Simulation summary

| formula | symmetry | case | method | remark | result | measured |
|---|---|---|---|---|---|---|
| LaCoRhSn2 | P4/nmm | - | r2SCAN | - | log-log slope of magnetic moment versus volume 2.41; modulus of hydrostatic compression 95.6 GPa | - |
| wadeite-type K2HfSi3O9 | - | - | r2SCAN | - | density ρ 3.82 g/cc; E_hull (compound itself excluded from the hull) -11 meV atom⁻¹; E_coh 6.25 eV atom⁻¹ | - |
| SnTe3O8 | Ia-3, #206 | Te on the Sn site | r2SCAN with HSE06 band edges | further charges may be stable | no-phonon line energy for electron trapping by the defect in charge state +1 2.55 eV; E_rel (e⁻ capture at q = +1) 0.99 eV; avg. phonon energy (e⁻ capture at q = +1) 75 meV; lower limit on the Huang–Rhys factor for electron capture by a center of charge +1 13.2; classical NMP barrier (e⁻ capture, initial charge state +1) 0.61 eV; PL band maximum ħω_max for radiative capture of a CBM electron in charge state +1 1.56 eV | - |
| Ca2Pt7CuP3 | I-4m2, #119 | neutral P vacancy (5-fold site), 26-atom cell | SOGGA | doubtful: the cell's symmetry or starting geometry may have kept it from a lower structure | N(E) within ~0.4 eV of E_F 0.540 states/eV per atom | - |
| TiCr3Ge2C2 | P3m1, #156 | - | r2SCAN | - | site-resolved magnetic moment (Ti) -0.12 Bohr magnetons | - |
| TmPdSn | P-62m, #189 | - | r2SCAN | - | phonon cutoff energy 25 meV | - |
| MgPTe3 | C2/m, #12 | - | r2SCAN+rVV10 | - | atomic volume 30.5 Å^3/atom | - |
| Ca2Cu3Al | P6_3/mmc, #194 | - | r2SCAN | - | width of the hyperbolic frequency range 0.00 eV; average interband ε₂ between 800 and 2500 nm 47 | - |
| TaAu6Sb | P4/mmm, #123 | on the lattice of TaPd6Sb | PBEsol | - | compression modulus 333 GPa | - |
| BeZn2CdSe4 | P-42m, #111 | - | MN15-L | - | effective mass of electrons 0.18 m0 | - |
| Pt2Al3 | P6_3/mmc, #194 | - | r2SCAN | - | formation energy from the elements -0.92 eV atom⁻¹ | Pt2Al3 (P-3m1): formation enthalpy -475 kJ/mol, or -0.9846 eV/atom (quoted from the de Boer and Pretorius compilations) |
| LiAu5 | Cmmm, #65 | - | r2SCAN | - | atomic volume 16.8 Å^3/atom | - |